Simulation summary

compound	space group	case	functional	remark	result	experiment
Na2Cu2TiTe4	C2/m	-	r2SCAN meta-GGA	-	V/N 24.8 Å3/atom	-
HgCd₂O₃	No. 166	La on the Hg site	HSE06 hybrid DFT	further charges may be stable	transition level ε(+/0) measured from the VBM 1.30 eV; donor ionization energy (+/0) 0.02 eV	-
ZnTiF₆ (112̄0)	No. 148	13.3 Å film	HISS	-	calculated band-gap energy 5.03 eV	-
Sc₂AgAl₂	No. 127	-	r2SCAN meta-GGA	-	3d orbital population per Sc atom (occupied states) 1.8; occupied Sc 3d band centre relative to E_F -1.26 eV; 4d orbital population per Ag atom (occupied states) 9.7; occupied Ag 4d band centre relative to E_F -5.33 eV; 3p orbital population per Al atom (occupied states) 2.6; occupied Al 3p band centre relative to E_F -2.34 eV	-
ZnO	Pm-3n	-	r2SCAN meta-GGA	-	shear modulus 27.0 GPa; tensile modulus 75.4 GPa; Poisson's ratio σ 0.40; mass density 4.67 g cm⁻³; hydrostatic bulk modulus 120 GPa; universal anisotropy index A^U 1.5	ZnO (P63mc): shear modulus 45.6 GPa (ceramic, pore-free), Young's modulus 123 GPa, density 5.6 g/cm³ (pigment); ZnO (wurtzite (B4), P63mc): bulk modulus 136 GPa (powder, 300 K, high-pressure XRD); ZnO (wurtzite, P63mc): Poisson's ratio 0.35 (single crystal, average computed from measured stiffnesses)
Sc₂Pd₂In	No. 127	-	r2SCAN meta-GGA	-	hyperbolic spectral bandwidth Δ(ħω) 0.00 eV; average imaginary part of the interband relative permittivity (800–2500 nm) 45	-
KGeBiI₆	No. 149	-	MS0	doubtful	m_h* (harmonic average over directions) 5.720 m0	-
CaAg2SnS4	I-42m	-	r²SCAN+SOC	-	undoped conductivity σ along lattice vector a divided by scattering time τ at 900 K 0.0014 ×10¹⁸ per Ω m s; σ_c/τ (undoped, 900 K) 0.0015 ×10¹⁸ per Ω m s	-